formula	symmetry	system	theory	remark	result	experiment
CaY₅Zn₆	Cmmm	-	r2SCAN meta-GGA	-	per-atom electron population of the occupied Y(4d) states 2.6; occupied Y 4d band centre relative to EF -1.71 eV; per-atom electron population of the occupied Zn(3d) states 9.9; occupied Zn 3d band centre relative to EF -7.19 eV	-
ordered Sn₀.₃₇₅Ge₀.₆₂₅	Pmn2₁	-	r2SCAN meta-GGA	-	volume per atom 27 Å³/atom	-
Na₂BeB₂O₅	C2/c	absolute temperature 300 K	r2SCAN meta-GGA	-	lattice thermal conductivity κL 2.9 W/mK; isotopically pure κph 3.0 W/mK; lattice thermal conductivity including grain-boundary scattering (100 nm grains) 2.5 W/mK; lattice thermal diffusivity (D_lat) 1.2 mm²/s; volumetric heat capacity at constant volume 2.47 MJ/(m³ K); mode-heat-capacity-weighted average anharmonic linewidth as a percentage of frequency 3.1	-
CsNi3S4	P6/mmm	double counting: fixed, kelvin: 600	PBEsol+DMFT at 600 K with a fixed double counting	-	share of the density of states projected onto magnetic ions at the poorer gap edge in dynamical mean-field theory (0 if there is no gap or a wide band sets it) 0.00 %	-
PbSn	F-43m	-	r2SCAN+rVV10	-	calculated energy gap 0.0 eV	-
ZnSn(SO₄)₂	R-3	-	HSE06 hybrid DFT	-	calculated energy gap 5.6 eV	-
sillimanite (Al₂SiO₅)	Pnma	Mg_Al, on the 4a site, fractional coordinates 0, 0, 0	DD-RSH-CAM	further charges may be stable	(0/-) acceptor level above the valence band 3.01 eV; (0/-) acceptor level below the conduction band 6.54 eV	-
VNi2Te3	P21/m	-	r2SCAN+D3(BJ)	-	average layer-to-layer distance 6.717 Å	-
Sr2AuZn3	Fmmm	neutral Au vacancy, 36-atom cell	r2SCAN meta-GGA	-	avg. 1NN radial relaxation around the defect (+ outward, − inward) 0.126 Å; maximum displacement of a host atom from its unrelaxed position 0.132 Å	-
PdAu₆Al₂	C2/m	-	r2SCAN meta-GGA	-	absorption cross section per unit volume of a small sphere in water from 400 to 700 nm 22 μm²/μm³; absorption cross section per unit volume of a small sphere in water from 700 to 1350 nm 3.2 μm²/μm³	-
C22H12S4	C2/c	-	r2SCAN+rVV10	-	volume per atom 11 Å³/atom	volume 11.47 Å³/atom (173 K, diffraction)
V₂Se₂BrCl	Pm	-	r2SCAN+D3(BJ)	-	net spin moment 0.7 μB per atom	-